First-principles data

## trigonal BeZn₂S₃ (P3m1)
DFT (PBEsol) results
elastic stiffness constant C13: 48.38 GPa
elastic stiffness constant C33: 167.3 GPa
elastic stiffness constant C44: 35.81 GPa
ν (Hill average): 0.293
vL (polycrystal): 6.069 km s⁻¹
polycrystalline shear wave velocity: 3.285 km s⁻¹

## tetragonal Ti₂MoRu (P4/mmm)
DFT (PBEsol) results
elastic stiffness constant C13: 134.3 GPa
elastic stiffness constant C33: 343.1 GPa
elastic stiffness constant C44: 75.22 GPa
direction-averaged Drude plasma frequency: 6.746 eV
in-plane Drude plasma frequency: 6.927 eV
unscreened plasma frequency along c: 6.368 eV

## KYTe2 (R-3m)
DFT (PBEsol) results
elastic stiffness constant C13: 18.98 GPa
elastic stiffness constant C33: 47.62 GPa
elastic stiffness constant C44: 20.61 GPa
ν (Hill average): 0.246
vL (polycrystal): 3.441 km s⁻¹
polycrystalline shear wave velocity: 1.996 km s⁻¹

## TaHfC2 (P4/mmm), on the lattice of TaNbC2
DFT-LDA results
elastic stiffness constant C13: 143.2 GPa
elastic stiffness constant C33: 871.7 GPa
elastic stiffness constant C44: 209.0 GPa
ν (Hill average): 0.224
vL (polycrystal): 7.019 km s⁻¹
polycrystalline shear wave velocity: 4.184 km s⁻¹

## MgZnSe2 (P3m1)
DFT (PBEsol) results
elastic stiffness constant C13: 37.18 GPa
elastic stiffness constant C33: 95.67 GPa
elastic stiffness constant C44: 15.45 GPa
ν (Hill average): 0.344
vL (polycrystal): 4.362 km s⁻¹
polycrystalline shear wave velocity: 2.125 km s⁻¹

## trigonal Ir₂RhAg (P3m1)
DFT (PBEsol) results
elastic stiffness constant C13: 145.9 GPa
elastic stiffness constant C33: 420.7 GPa
elastic stiffness constant C44: 63.35 GPa
direction-averaged Drude plasma frequency: 7.127 eV
in-plane Drude plasma frequency: 7.742 eV
unscreened plasma frequency along c: 5.703 eV

## hexagonal HfCrN₂ (P6̄m2)
DFT (PBEsol) results
elastic stiffness constant C13: 158.1 GPa
elastic stiffness constant C33: 580.5 GPa
elastic stiffness constant C44: 14.99 GPa
maximum atom-resolved spin moment: 1.496 μB
ν (Hill average): 0.380

## hexagonal close-packed Lu, at 0.5 GPa
DFT (PBEsol) results
elastic stiffness constant C13: 25.12 GPa
elastic stiffness constant C33: 105.0 GPa
elastic stiffness constant C44: 35.09 GPa
ν (Hill average): 0.219
vL (polycrystal): 3.080 km s⁻¹
polycrystalline shear wave velocity: 1.847 km s⁻¹
experiment: Lu (P63/mmc) at ambient pressure: C33 = 80.9 GPa (295 K, measured values compiled by Hearmon), C44 = 26.8 GPa (295 K, measured values compiled by Hearmon), Poisson's ratio = 0.261 (298 K), longitudinal speed of sound = 2.765 km/s (293 K), transverse speed of sound = 1.574 km/s (293 K); Lu (hcp, P63/mmc) at ambient pressure: C13 = 28 GPa (single crystal, 300 K, adiabatic)

## tetragonal SrMoO₄
DFT (PBEsol) results
elastic stiffness constant C13: 46.08 GPa
elastic stiffness constant C33: 104.3 GPa
elastic stiffness constant C44: 33.74 GPa
ν (Hill average): 0.298
vL (polycrystal): 4.957 km s⁻¹
polycrystalline shear wave velocity: 2.660 km s⁻¹
experiment: C13 = 48 GPa (ultrasound velocities), C33 = 104 GPa (ultrasound velocities), C44 = 34.9 GPa (ultrasound velocities), Poisson's ratio = 0.3, longitudinal speed of sound = 5.079 km/s (Hill average from single-crystal elastic constants, ultrasonic pulse), transverse speed of sound = 2.83 km/s (298 K, Hill average from single-crystal elastic constants, ultrasonic pulse)

## KInSe2 (I4/mcm)
DFT-LDA results
elastic stiffness constant C13: 11.80 GPa
elastic stiffness constant C33: 84.51 GPa
elastic stiffness constant C44: 12.68 GPa
ν (Hill average): 0.256
vL (polycrystal): 3.204 km s⁻¹
polycrystalline shear wave velocity: 1.834 km s⁻¹

## tetragonal ordered AlP₀.₇₅As₀.₂₅ (P4̄m2)
DFT (PBEsol) results
elastic stiffness constant C13: 63.22 GPa
elastic stiffness constant C33: 122.2 GPa
elastic stiffness constant C44: 57.37 GPa
ν (Hill average): 0.274
Vickers hardness (empirical model): 6.667 GPa
vL (polycrystal): 7.227 km s⁻¹

## trigonal BeCdSSe (P3m1)
PBEsol+D3(BJ) results
elastic stiffness constant C13: 46.48 GPa
elastic stiffness constant C33: 173.4 GPa
elastic stiffness constant C44: 22.93 GPa
ν (Hill average): 0.327
vL (polycrystal): 4.604 km s⁻¹
polycrystalline shear wave velocity: 2.335 km s⁻¹

## trigonal SrMg₂N₂ (P3̄m1), -0.8% biaxial strain in the (0001) plane
DFT (PBEsol) results
elastic stiffness constant C13: 56.13 GPa
elastic stiffness constant C33: 189.2 GPa
elastic stiffness constant C44: 85.48 GPa
E(ε) − E(0): 1.312 meV atom⁻¹
avg. in-plane stress (+ = tension): -1.796 GPa
ν (Hill average): 0.209

## RuCoSi2 (P4/mmm), on the lattice of RuCoAl2
DFT (PBEsol) results
elastic stiffness constant C13: 123.8 GPa
elastic stiffness constant C33: 249.4 GPa
elastic stiffness constant C44: 46.57 GPa
ν (Hill average): 0.352
vL (polycrystal): 5.891 km s⁻¹
polycrystalline shear wave velocity: 2.815 km s⁻¹

## tetragonal CdZn₂SeTe₂ (I4̄m2)
DFT (PBEsol) results
elastic stiffness constant C13: 42.40 GPa
elastic stiffness constant C33: 68.50 GPa
elastic stiffness constant C44: 27.65 GPa
ν (Hill average): 0.322
vL (polycrystal): 3.704 km s⁻¹
polycrystalline shear wave velocity: 1.898 km s⁻¹

## rhombohedral ordered AlAs₀.₅P₀.₅ (R3̄m)
DFT (PBE) results
elastic stiffness constant C13: 59.62 GPa
elastic stiffness constant C33: 151.0 GPa
elastic stiffness constant C44: 56.20 GPa
ν (Hill average): 0.265
vL (polycrystal): 6.461 km s⁻¹
polycrystalline shear wave velocity: 3.656 km s⁻¹

## tetragonal NiCoSi₂ (P4/mmm)
DFT (PBEsol) results
elastic stiffness constant C13: 195.8 GPa
elastic stiffness constant C33: 254.9 GPa
elastic stiffness constant C44: 71.56 GPa
ν (Hill average): 0.403
vL (polycrystal): 6.388 km s⁻¹
polycrystalline shear wave velocity: 2.579 km s⁻¹

## trigonal ordered Ga₀.₅Al₀.₅N (P3m1)
DFT (PBEsol) results
elastic stiffness constant C13: 98.33 GPa
elastic stiffness constant C33: 381.0 GPa
elastic stiffness constant C44: 96.96 GPa
ν (Hill average): 0.260
Vickers hardness (empirical model): 16.93 GPa
vL (polycrystal): 8.545 km s⁻¹

## tetragonal PbTiO3 (P4mm), -1% biaxial strain in the (001) plane
DFT (PBEsol) results
elastic stiffness constant C13: 70.68 GPa
elastic stiffness constant C33: 40.69 GPa
elastic stiffness constant C44: 51.74 GPa
E(ε) − E(0): 0.689 meV atom⁻¹
avg. in-plane stress (+ = tension): -0.893 GPa
ν (Hill average): 0.262
experiment: unstrained PbTiO3 (P4mm): C44 = 65.1 GPa (Brillouin scattering); unstrained PbTiO3 (tetragonal perovskite, P4mm): Poisson's ratio = 0.2; unstrained PbTiO3 (tetragonal, P4mm): C13 = 70 GPa, C33 = 66 GPa

## L10 PtZn (P4/mmm)
DFT (PBEsol) results
elastic stiffness constant C13: 174.1 GPa
elastic stiffness constant C33: 241.8 GPa
elastic stiffness constant C44: 90.48 GPa
ν (Hill average): 0.338
vL (polycrystal): 4.431 km s⁻¹
polycrystalline shear wave velocity: 2.193 km s⁻¹

## hcp Sc
DFT (PBE) results
elastic stiffness constant C13: 30.44 GPa
elastic stiffness constant C33: 99.57 GPa
elastic stiffness constant C44: 27.94 GPa
ν (Hill average): 0.269
vL (polycrystal): 5.633 km s⁻¹
polycrystalline shear wave velocity: 3.165 km s⁻¹
experiment: C13 = 29.4 GPa (295 K, measured values compiled by Hearmon), C33 = 107 GPa (295 K, measured values compiled by Hearmon), C44 = 27.2 GPa (α, close-packed hexagonal, single crystal, 300 K), Poisson's ratio = 0.279 (hcp, α, 298 K), longitudinal speed of sound = 5.57 km/s, transverse speed of sound = 3.07 km/s (polycrystal, transducer transit time)

## AlB2-type LuB₂
DFT (PBEsol) results
elastic stiffness constant C13: 81.89 GPa
elastic stiffness constant C33: 364.6 GPa
elastic stiffness constant C44: 189.1 GPa
ν (Hill average): 0.129
vL (polycrystal): 6.601 km s⁻¹
polycrystalline shear wave velocity: 4.307 km s⁻¹

## hexagonal AlTi (P6₃/mmc)
DFT (PBEsol) results
elastic stiffness constant C13: 76.13 GPa
elastic stiffness constant C33: 231.7 GPa
elastic stiffness constant C44: 79.76 GPa
direction-averaged Drude plasma frequency: 4.903 eV
in-plane Drude plasma frequency: 5.403 eV
unscreened plasma frequency along c: 3.704 eV

## RhAgCu2 (P3m1)
DFT (PBEsol) results
elastic stiffness constant C13: 108.7 GPa
elastic stiffness constant C33: 282.1 GPa
elastic stiffness constant C44: 44.22 GPa
direction-averaged Drude plasma frequency: 6.645 eV
in-plane Drude plasma frequency: 7.098 eV
unscreened plasma frequency along c: 5.629 eV

## rhombohedral InScAl₂N₄ (R3̄m)
DFT (PBEsol) results
elastic stiffness constant C13: 93.49 GPa
elastic stiffness constant C33: 491.4 GPa
elastic stiffness constant C44: 133.0 GPa
ν (Hill average): 0.229
vL (polycrystal): 8.700 km s⁻¹
polycrystalline shear wave velocity: 5.159 km s⁻¹

## alpha-MoB2 (P6/mmm)
DFT (PBEsol) results
elastic stiffness constant C13: 236.4 GPa
elastic stiffness constant C33: 427.4 GPa
elastic stiffness constant C44: 164.7 GPa
direction-averaged Drude plasma frequency: 8.326 eV
in-plane Drude plasma frequency: 7.976 eV
unscreened plasma frequency along c: 8.985 eV

## tetragonal TiSiC₂ (P4̄m2)
DFT (PBEsol) results
elastic stiffness constant C13: 139.3 GPa
elastic stiffness constant C33: 300.3 GPa
elastic stiffness constant C44: 47.15 GPa
ν (Hill average): 0.364
vL (polycrystal): 8.645 km s⁻¹
polycrystalline shear wave velocity: 3.994 km s⁻¹

## D022 TiAl₃
DFT (PBEsol) results
elastic stiffness constant C13: 48.48 GPa
elastic stiffness constant C33: 227.2 GPa
elastic stiffness constant C44: 97.87 GPa
direction-averaged Drude plasma frequency: 4.245 eV
in-plane Drude plasma frequency: 4.372 eV
unscreened plasma frequency along c: 3.980 eV
experiment: C13 = 45.5 GPa (tetragonal, single crystal), C33 = 217.5 GPa (tetragonal, single crystal), C44 = 92 GPa (tetragonal, single crystal)

## L10 PdHg
r2SCAN meta-GGA results
elastic stiffness constant C13: 119.9 GPa
elastic stiffness constant C33: 151.6 GPa
elastic stiffness constant C44: 50.42 GPa
ν (Hill average): 0.383
vL (polycrystal): 3.466 km s⁻¹
polycrystalline shear wave velocity: 1.507 km s⁻¹

## tetragonal Li₂CN₂ (I4/mmm)
DFT (PBEsol) results
elastic stiffness constant C13: 43.71 GPa
elastic stiffness constant C33: 139.6 GPa
elastic stiffness constant C44: 6.45 GPa
ν (Hill average): 0.365

## hexagonal Os (P6₃/mmc)
DFT (PBEsol) results
elastic stiffness constant C13: 248.8 GPa
elastic stiffness constant C33: 900.7 GPa
elastic stiffness constant C44: 273.9 GPa
ν (Hill average): 0.239
vL (polycrystal): 6.005 km s⁻¹
polycrystalline shear wave velocity: 3.518 km s⁻¹
experiment: C13 = 217.8 GPa (single crystal, 300 K), C33 = 819.9 GPa (single crystal, 300 K), C44 = 259.2 GPa (single crystal, 300 K), Poisson's ratio = 0.253 (A3 (hcp)), longitudinal speed of sound = 5750 m/s, or 5.75 km/s (polycrystal, 293 K), transverse speed of sound = 3340 m/s (hcp)

## tetragonal RhIrAl₂ (P4/mmm)
DFT (PBEsol) results
elastic stiffness constant C13: 180.0 GPa
elastic stiffness constant C33: 326.7 GPa
elastic stiffness constant C44: 129.2 GPa
direction-averaged Drude plasma frequency: 4.531 eV
in-plane Drude plasma frequency: 4.570 eV
unscreened plasma frequency along c: 4.453 eV